With r²SCAN, we obtain for Al3MnSr [Pm-3m, #221] a wavelength (dip in reflectance) of 440 nm and a reflectance (dip in reflectance) of 39 %.

With r²SCAN, we obtain for CdSiPBi [I212121] (+2.4% uniaxial strain along [010]) a volume of 26.9 Å³ per atom.

Calculations on Ho4In3 [R-3, #148] with r²SCAN+rVV10 yield a volume of 26.2 Å³ per atom.

Calculations on Rb3LiCu2F9 [P-3m1] with r²SCAN shifted to the HSE06 gap yield a refractive index at long wavelengths of 2.33, an electronic permittivity of 5.45, a birefringence at long wavelengths of 1.419, a birefringence at 589 nm of 1.917 and an onset of direct absorption at 1 per μm of 1.08 eV.

Calculations on BaO4Pd3 [Pm-3n, #223] with r²SCAN yield an elastic constant (C11) of 240 GPa, an elastic constant (C12) of 118 GPa and an elastic constant (C44) of 79.6 GPa.

With r²SCAN, we obtain for Ga4Ni6Y [P-6m2, #187] a states at the Fermi level per eV per atom of its element (Y 4d) of 0.69, a states at the Fermi level per eV per atom of its element (Ni 3d) of 0.67, a states at the Fermi level per eV per atom of its element (Ga 4s) of 0.053 and a states at the Fermi level per eV per atom of its element (Ga 4p) of 0.38.

With r²SCAN+rVV10, we obtain for Cl3Pa [Cmcm, #63] a formation energy of -2.16 eV per atom.

Calculations on Cu3Pt2Zn [P21/m, #11] with r²SCAN yield an interband ε2 (3 eV) of 10 and an interband ε2 (5 eV) of 6.0.

With r²SCAN+rVV10, we obtain for As3Ba3NbO [Pnma, #62] (at 300 K) a lattice thermal conductivity (a) of 2.8 W/(m K), a lattice thermal conductivity (b) of 2.2 W/(m K) and a lattice thermal conductivity (c) of 1.4 W/(m K).

With HSE06+SOC, we obtain for mobile electrons in KSb2 [C2/m, #12] a Seebeck coefficient at 900 K (doping 1e+18 per cm³) of -269 μV/K, a Seebeck coefficient at 900 K (doping 1e+19 per cm³) of -335 μV/K, a Seebeck coefficient at 900 K (doping 1e+20 per cm³) of -194 μV/K and a Seebeck coefficient at 900 K (doping 1e+21 per cm³) of -84 μV/K.

With r²SCAN, we obtain for LuRh [Pm-3m, #221] a volume of 18.5 Å³ per atom. As measured, it has a volume of 18.53 Å³/atom (diffraction).

With PBEsol, we obtain for a neutral lead antisite on the iodine site (Pb_I) (site 1 of 3) in AsI5Pb4 [P-1, #2] (30-atom cell, from the pure elements) (remark: doubtful) a formation energy of 2.79 eV.